First-principles data

tetragonal Cu3SbSe4 (I-42m), uniaxial strain ε = +1% along [001] by HSE06 => computed band gap 0.00 eV; vs measured: unstrained Cu3SbSe4 (I-42m): band gap 0.31 eV (300 K, reported gaps scatter widely, probably defects, absorption)
tetragonal CaHfN2 (P4/nmm) by WC => computed band gap 1.76 eV
monoclinic Na2NiPtO4 (P2/m) by HSE06 => computed band gap 2.55 eV
monoclinic TlTi2Te4 (C2/m) by HSE06 => computed band gap 0.00 eV
C16H13N3O (Pc) by HSE06 => computed band gap 3.41 eV
Sc2S3 (P21/m) by HSE06 => computed band gap 2.38 eV; vs measured: Sc2S3 (Fddd): band gap 2.8 eV
tetragonal Cu3InS4 (I-42m) by r2SCAN => computed band gap 0.00 eV
orthorhombic Sr2Pa(SH)S4 (Cmc2_1) by HSE06 => computed band gap 2.47 eV
orthorhombic BaSnO2 (Pmmn) by HSE06 => computed band gap 2.12 eV
Mn2InGa (P4/mmm) by rev-vdW-DF2 => computed band gap 0.00 eV
trigonal MgYAu2Cd2 (P-3m1), under biaxial strain of +1.5% in the (0001) plane by LDA+SOC => computed band gap 0.00 eV
monoclinic BiSeBr (P2_1/m) by evGW0@r²SCAN => computed band gap 2.27 eV; vs measured: BiSeBr (Pnma): optical gap 1.54 eV (light polarised E perpendicular to c)
orthorhombic ScZr2In3(100) (Cmmm), film 8.8 angstroms in thickness by HSE12+SOC => computed band gap 0.00 eV
monoclinic RbCO2N4 (C2/c) by HSE06 => computed band gap 2.48 eV
VNbW2C2 (Pm) by HISS => computed band gap 0.00 eV
tetragonal Ba2IrO4 (P4/mmm) by r2SCAN => computed band gap 1.04 eV; vs measured: Ba2IrO4 (I4/mmm): band gap 0.11 eV (film, 295 K, optical absorption edge)
KCa5Mg5AlSi12O36 (C2) by r2SCAN => computed band gap 5.90 eV
monoclinic HgAu2S2 (C2/m) by HSE06 => computed band gap 2.07 eV
hexagonal NbO (P-6m2) by HSE06 => computed band gap 0.00 eV; vs measured: NbO (Pm-3m): band gap 0 eV (a metal, no gap)
HfSe2Cl2 (P-1) by HSE06+D3(BJ) => computed band gap 2.28 eV
monoclinic V2O4F (Cc) by r²SCAN+U => computed band gap 1.36 eV
monoclinic Mg2Zn4Se5Te (Cm), (100) in-plane biaxial strain of +2%, no out-of-plane cell relaxation by GLLB-SC => computed band gap 1.87 eV
cubic NbW2Mo (Fm-3m) by r2SCAN => computed band gap 0.00 eV
monoclinic BiScO3 (C2/c) by GW (G₀W₀@r²SCAN) => computed band gap 4.24 eV
Ca4SbNTe (Cmcm) by HSE06 => computed band gap 1.38 eV
orthorhombic Mo2WH3 (Cmcm) by r2SCAN => computed band gap 0.00 eV
monoclinic Li3Ba2NbN4 (C2/c) by r2SCAN => computed band gap 2.82 eV
gamma-GaSe, uniaxial strain ε = -0.8% along [11-20] by HSE06+D3 => computed band gap 1.98 eV; vs measured: unstrained GaSe (R3m): band gap 2.0 eV
Ba3U2SnS9 (P-3m1) by HSE06 => computed band gap 0.95 eV
CuSn2 (Fm-3m), on the lattice of PdSn2 by M06-SX => computed band gap 0.00 eV
cinnabar-type CdTe, +1.5% shear, axes [11-20] and [1-100] by HSE06 => computed band gap 1.03 eV; vs measured: unstrained CdTe (phase not stated): band gap 1.5 eV (rounded value)
rhombohedral CaZnBr2 (R-3m) by HSE06 => computed band gap 2.95 eV